PBEsol gives Ag1 Ni1 Rh2 (No. 139) a total magnetic moment per atom of 0.34 μB per atom.
r2SCAN gives Au3 Cs1 S2 (No. 164) a cell volume per atom of 30.0 Å³/atom. When it is measured, the volume is 28.11 Å³/atom (diffraction).